[LDA (VWN)] WC-type TaN, (10-10) in-plane biaxial strain of +1.5%: density of states within about 0.2 eV of the Fermi energy = 0.034 states/eV per atom
[HSE12] Ti₂ZrRuN₄ [P-6m2, hexagonal], at p = 6 GPa: density of states within about 0.2 eV of the Fermi energy = 0.461 states/eV per atom
[WC] LaCu₂F₆(110) surface [C2/m, monoclinic], t_film = 14.7 Å: density of states within about 0.2 eV of the Fermi energy = 0.415 states/eV per atom, spin polarisation near the Fermi level = -99.99 %, max. atomic spin moment ms = 0.423 Bohr magnetons
[r²SCAN] Pd₂CuAl₃ [P-3m1, trigonal]: density of states within about 0.2 eV of the Fermi energy = 0.204 states/eV per atom, directionally averaged bare plasma frequency = 6.930 eV, ħω_p,ab = 7.363 eV, bare c-axis plasma frequency ωp,c = 5.971 eV, direction-averaged resistivity scaling figure of merit (ρ0λ) = 11.62 10⁻¹⁶ Ω m², basal-plane ρλ = 10.32 10⁻¹⁶ Ω m²
[r²SCAN] ordered Sn₂Te₂Se₀.₅S₀.₅ [P2/m, monoclinic] (remark: doubtful): density of states within about 0.2 eV of the Fermi energy = 0.458 states/eV per atom
[PBEsol] BaSnAs [P2₁/m, monoclinic] (remark: doubtful: it relaxed to a cell whose proportions differ from the given one's by over 8%): density of states within about 0.2 eV of the Fermi energy = 0.552 states/eV per atom
[r²SCAN] Pb₇Sn₃ [C2/m, monoclinic]: density of states within about 0.2 eV of the Fermi energy = 0.484 states/eV per atom
[HSEsol] La2Rh4ZnGe3 [P-4m2]: density of states within about 0.2 eV of the Fermi energy = 0.540 states/eV per atom
[PBEsol] HfMo3C2N2 [C2/m]: density of states within about 0.2 eV of the Fermi energy = 0.286 states/eV per atom
[r²SCAN] BaFe2Si2 [I4/mmm], (101) surface, 7.6 Å film: density of states within about 0.2 eV of the Fermi energy = 0.526 states/eV per atom, spin polarisation near the Fermi level = 36.07 %, max. atomic spin moment ms = 2.537 Bohr magnetons
[PBEsol] Ru2Ni3Al5 [Cmmm], (100) surface, 6.1 Å film: density of states within about 0.2 eV of the Fermi energy = 0.706 states/eV per atom
[HSE06] La₃RuZn₂ [P4/mmm, tetragonal]: density of states within about 0.2 eV of the Fermi energy = 0.893 states/eV per atom
[PBEsol+SOC] Zr₃V₃SiAs₂ [P-62m, hexagonal], using the Zr₃Ti₃SiAs₂ cell parameters: density of states within about 0.2 eV of the Fermi energy = 0.787 states/eV per atom, max. atomic spin moment ms = 1.041 Bohr magnetons, magnitude of the largest atomic orbital magnetic moment = 0.024 Bohr magnetons
[PBEsol] RhPdAg₄ [Pmmm, orthorhombic]: density of states within about 0.2 eV of the Fermi energy = 0.555 states/eV per atom, spin polarisation near the Fermi level = -25.96 %, Voigt–Reuss–Hill shear modulus = 49.31 GPa, E_Hill = 133.5 GPa, max. atomic spin moment ms = 0.534 Bohr magnetons, isotropic Poisson ratio (VRH) = 0.353
[optPBE-vdW] Ni₇GaP₂(100) surface [I4/mmm, tetragonal], t_film = 7.2 Å: density of states within about 0.2 eV of the Fermi energy = 0.643 states/eV per atom
[HSE06] Al₄AsS₃ [I4/mmm, tetragonal], uniaxial strain ε = +1.2% along [001]: density of states within about 0.2 eV of the Fermi energy = 0.297 states/eV per atom, E_strain = 1.074 meV/atom, uniaxial stress (tension positive) = 1.473 GPa
[HSE06] PdTe₂ [Pnnm, orthorhombic] (remark: doubtful: it relaxed to a cell whose proportions differ from the given one's by over 8%): density of states within about 0.2 eV of the Fermi energy = 0.294 states/eV per atom
[LDA] Nb₈Fe [I4/mmm, tetragonal]: density of states within about 0.2 eV of the Fermi energy = 0.973 states/eV per atom
[PBEsol] Zr₃CuAs [Cmcm, orthorhombic]: density of states within about 0.2 eV of the Fermi energy = 0.851 states/eV per atom, Voigt–Reuss–Hill shear modulus = 37.50 GPa, E_Hill = 101.5 GPa, isotropic Poisson ratio (VRH) = 0.353, polycrystalline P-wave velocity = 4.876 km/s, polycrystalline shear wave velocity = 2.326 km/s
[HISS] La2PdCuGe2 [P-6m2], +2.4% uniaxial strain along [1-100]: density of states within about 0.2 eV of the Fermi energy = 0.332 states/eV per atom, E_strain = 4.335 meV/atom, uniaxial stress (tension positive) = 2.677 GPa
[BEEF-vdW] NbTiMo₄ [Cmmm, orthorhombic]: density of states within about 0.2 eV of the Fermi energy = 0.612 states/eV per atom
[HSE06] gamma′-Ni3Al [Pm-3m], +0.8% biaxial strain in the (001) plane: density of states within about 0.2 eV of the Fermi energy = 0.221 states/eV per atom, spin polarisation near the Fermi level = 19.78 %, max. atomic spin moment ms = 0.532 Bohr magnetons, E_strain = 0.881 meV/atom, average in-plane stress (tensile positive) = 1.633 GPa; vs lab value: unstrained Ni3Al (cubic Cu3Au type (L1_2), Pm-3m): ordered moment 0.075 μB (for Ni, magnetisation)
[PBEsol] W₄Ir₂PtAg [Pmm2, orthorhombic], (001) in-plane biaxial strain of +0.5%: density of states within about 0.2 eV of the Fermi energy = 0.533 states/eV per atom, E_strain = 1.421 meV/atom, average in-plane stress (tensile positive) = 3.184 GPa
[HISS] MgSc₂Co(110) surface [P4/mmm, tetragonal], t_film = 8.8 Å: density of states within about 0.2 eV of the Fermi energy = 0.266 states/eV per atom, max. atomic spin moment ms = 1.591 Bohr magnetons
[r²SCAN] Mn₂Pd₆Ag(100) surface [C2/m, monoclinic], t_film = 12.3 Å (remark: not the ground state): density of states within about 0.2 eV of the Fermi energy = 0.552 states/eV per atom, spin polarisation near the Fermi level = -21.76 %, max. atomic spin moment ms = 4.394 Bohr magnetons
[mBEEF] Ti3Ge [Pm-3m]: density of states within about 0.2 eV of the Fermi energy = 1.125 states/eV per atom, average vF = 2.545 10⁵ m/s
[LDA] PdZn₃ [Cmcm, orthorhombic]: density of states within about 0.2 eV of the Fermi energy = 0.324 states/eV per atom
[r2SCAN+SOC] MgCu2In [P4/mmm]: density of states within about 0.2 eV of the Fermi energy = 0.257 states/eV per atom, average vF = 10.74 10⁵ m/s
[HSEsol] Hf₂TaS₅Te [Cm, monoclinic]: density of states within about 0.2 eV of the Fermi energy = 0.261 states/eV per atom
[TM] InCu₅ [P-3m1, trigonal]: density of states within about 0.2 eV of the Fermi energy = 0.286 states/eV per atom
[mBEEF] Tl₈Al [I4/mmm, tetragonal], using the In₈Al cell parameters: density of states within about 0.2 eV of the Fermi energy = 0.395 states/eV per atom
[PBEsol] V2WMo2 [R-3m]: density of states within about 0.2 eV of the Fermi energy = 0.579 states/eV per atom, Voigt–Reuss–Hill shear modulus = 98.20 GPa, E_Hill = 261.2 GPa, second-order elastic constant C11 = 380.8 GPa, second-order elastic constant C12 = 181.7 GPa, second-order elastic constant C13 = 206.3 GPa